{"formula": "TlCe(CO3)2", "sg": "C2/c", "xc": "r2SCAN+U shifted to the HSE06 gap", "n(589 nm) at 22° from c": 1.67, "refractive index along the b axis at 589 nm": 1.77, "principal refractive index at 589 nm (44° from a)": 1.80}
{"formula": "GaYbCsS3", "sg": "Cmcm, #63", "xc": "r2SCAN+rVV10", "occupied Ga 4s band center relative to the Fermi level [eV]": -9.32, "occupation n_4p per Ga atom": 1.7, "occupation n_3p per S atom": 4.7, "occupied S 3p band center relative to the Fermi level [eV]": -4.27}
{"formula": "Sn2Rh3Hf2", "sg": "R3m, #160", "xc": "r2SCAN meta-GGA", "μ_0M_s [T]": 0.090, "degree of spin polarisation at the Fermi energy [%]": 92}
{"formula": "Y6Ni2Bi", "sg": "Immm", "xc": "r2SCAN meta-GGA", "Ni–Ni nearest-neighbor distance [Å]": 2.55, "nearest-neighbour Y–Ni distance [Å]": 2.71, "nearest-neighbour Y–Bi distance [Å]": 3.10}
{"formula": "pyrochlore La2Hf2O7", "sg": "Fd-3m", "xc": "r2SCAN meta-GGA", "modulus of elasticity in shear [GPa]": 94.7, "Young's modulus [GPa]": 241}
{"formula": "Bi2La4O9", "sg": "P1, #1", "case": "O(i) center, defect formation energy minimized over growth conditions", "xc": "r2SCAN with HSE06 band edges", "remark": "further charges may be stable", "defect formation energy at mid-gap [eV]": -1.15}
{"formula": "TiAg2RbF8", "sg": "P-1, #2", "xc": "r2SCAN meta-GGA", "computed minimum vertical gap between the valence and conduction bands [eV]": 0.51}
{"formula": "TiGe2O6", "sg": "P-31m, #162", "xc": "TM", "hole effective mass (harmonic mean over directions) [m_e]": 1.009}
{"formula": "La3MgPd2", "sg": "P4/mmm", "xc": "r2SCAN meta-GGA", "Re(ε) at 633 nm": -0.35, "imaginary part of the dielectric constant at a wavelength of 633 nm": 15}
{"formula": "Ga3PtMg3Si2", "sg": "P-62m, #189", "xc": "r2SCAN meta-GGA", "ρλ figure of merit along the worst transport axis [×10⁻¹⁶ Ω m²]": 26.1}
{"formula": "TiCoNa2F8", "sg": "Cmmm, #65", "xc": "r2SCAN+U", "energy above the convex hull [meV/atom]": 61, "mass per unit volume [g/cc]": 3.21}
{"formula": "BiF3", "sg": "Pnma, #62", "xc": "r2SCAN shifted to the HSE06 gap + spin-orbit coupling", "optical absorption edge at 1 μm⁻¹ (direct transitions only) [eV]": 5.14, "computed onset–gap separation (E_onset − E_gap) [eV]": 0.07, "optical absorption edge at 10 μm⁻¹ (direct transitions only) [eV]": 5.16, "α_dir(589 nm) [per μm]": 0.00, "photovoltaic efficiency limit of a 0.5 μm film from direct optical transitions [%]": 0.0}
{"formula": "γ-CuBr", "case": "under 1.5 GPa pressure", "xc": "MACE-MPA-0+D3(BJ) (machine-learned potential)", "volume per atom [Å^3/atom]": 22, "expt.": "CuBr (F-43m) at ambient pressure: volume 23.03 Å³/atom (diffraction)"}
{"formula": "Al10Ge2O19", "sg": "Cmc2_1, #36", "xc": "r2SCAN meta-GGA", "energy separation to the next conduction band at the CBM [eV]": 1.52, "minimum splitting between the top two valence bands near the VBM [eV]": 0.00, "hole effective mass in the lightest direction [m_e]": 4.76, "energy separation between the VBM and the opposite-spin valence band edge [eV]": 0.00, "splitting between the top two valence bands at the VBM [eV]": 0.17}
{"formula": "Y4Ir4Ga", "sg": "C2/m", "xc": "r2SCAN meta-GGA", "N(E_F) including spin-orbit coupling [per eV per atom]": 0.49}
{"formula": "monolayer PdSe2 contacted by Pb(100)", "xc": "r2SCAN+rVV10", "unrelaxed work of separation W_sep [J/m2]": 0.477, "interface distance d [Å]": 2.80, "work function Φ of the contact [eV]": 3.99, "shift of the vacuum level caused by the 2D overlayer [eV]": 0.557}
{"formula": "BaIn2O4", "sg": "Pnma", "xc": "r2SCAN meta-GGA", "conduction-band effective mass [m_e]": 0.28}
{"formula": "CdZnP4", "sg": "Pc, #7", "xc": "DFT (PBEsol)", "remark": "doubtful", "hole effective mass (harmonic mean over directions) [m_e]": 0.575}
{"formula": "SmTlSe2", "sg": "R-3m, #166", "case": "n-type conduction", "xc": "r2SCAN + spin-orbit coupling", "thermoelectric power (TEP) at 900 K with doping of 1e+18 per cubic centimetre [μV K⁻¹]": -749, "thermoelectric power (TEP) at 900 K with doping of 1e+19 per cubic centimetre [μV K⁻¹]": -553, "thermoelectric power (TEP) at 900 K with doping of 1e+20 per cubic centimetre [μV K⁻¹]": -355, "thermoelectric power (TEP) at 900 K with doping of 1e+21 per cubic centimetre [μV K⁻¹]": -164}
{"formula": "NaP", "sg": "P2_12_12_1, #19", "xc": "r2SCAN meta-GGA", "remark": "signs depend on the cell's orientation", "piezoelectric stress constant (e14) [C/m²]": 0.07, "piezoelectric stress constant (e25) [C/m²]": 0.37, "piezoelectric stress constant (e36) [C/m²]": -0.32}
{"formula": "GaMgF5", "sg": "C222_1, #20", "xc": "r2SCAN meta-GGA", "Δa/a_0 in percent at a ΔV/V_0 of 1%": 0.44, "axial strain ε_b (%) at a volume strain of 1%": 0.31, "% change in c per 1% change in cell volume": 0.25}
{"formula": "Ni3Hf", "sg": "Pmmn, #59", "xc": "DFT-LDA", "mean density of states in a window of roughly ±0.2 eV centred on E_F [states/eV per atom]": 0.461}
{"formula": "IrLa2Rb2O7", "sg": "R-3c, #167", "xc": "r2SCAN shifted to the HSE06 gap", "n(E ⊥ c) at 589 nm": 2.52, "refractive index along the c axis at 589 nm": 2.34}
{"formula": "ZnPtRuSc", "sg": "Pmmm, #47", "xc": "r2SCAN meta-GGA", "ρλ figure of merit along the worst transport axis [×10⁻¹⁶ Ω m²]": 20.0}
{"formula": "C17H13NO4Ti", "sg": "P2_1, #4", "xc": "r2SCAN+rVV10", "electric field gradient V_zz at N [×10²¹ V/m²]": -5.87, "EFG asymmetry (N)": 0.23, "absolute value of the nuclear quadrupole coupling constant of nitrogen [MHz]": 2.90, "highest zero-field quadrupole resonance frequency of the N nuclei [MHz]": 2.34, "electric field gradient V_zz at Ti [×10²¹ V/m²]": 2.26, "EFG asymmetry (Ti)": 0.32}
{"formula": "Ga6Rh7Zr4", "sg": "Im-3m, #229", "xc": "r2SCAN meta-GGA", "L*": 81, "CIELAB red-green coordinate a*": -7, "b*": 2, "CIE 1976 a,b chroma": 7}
{"formula": "PdYb3", "sg": "Pnma, #62", "xc": "r2SCAN meta-GGA", "average Bader charge of Yb [e]": 0.77, "average Bader charge of Pd [e]": -2.32}
{"formula": "Sn2In2Ba", "sg": "I4/mmm, #139", "xc": "r2SCAN meta-GGA", "reflectance at a wavelength of 450 nm [%]": 60, "reflectance at a wavelength of 550 nm [%]": 58, "reflectance at a wavelength of 633 nm [%]": 56, "reflectance at a wavelength of 650 nm [%]": 57}
{"formula": "V2ScO6", "sg": "P2_1/m, #11", "xc": "r2SCAN+U", "total magnetic moment per atom [μ_B/atom]": 0.1}
{"formula": "Ir4MoNb3", "sg": "Pmmm, #47", "xc": "r2SCAN meta-GGA", "Fermi-level density of states [per eV per atom]": 0.71}
{"formula": "Hg4BeSe5", "sg": "I-4, #82", "case": "ε_biax = +2% in the (001) plane", "xc": "PET-OMAD-S (machine-learned potential)", "energy difference ΔE with respect to the unstrained lattice [meV/atom]": 3.070, "mean in-plane stress σ_∥ (positive = tensile) [GPa]": 0.936}
{"formula": "amorphous Ge33Se67", "xc": "r2SCAN+rVV10", "remark": "a learned potential made the glass; this method failed its lab check; its conductivities tend to be low", "Allen–Feldman thermal conductivity κ_AF at 300 K [W/(m K)]": 0.155, "thermal diffusivity (300 K) [mm²/s]": 0.124}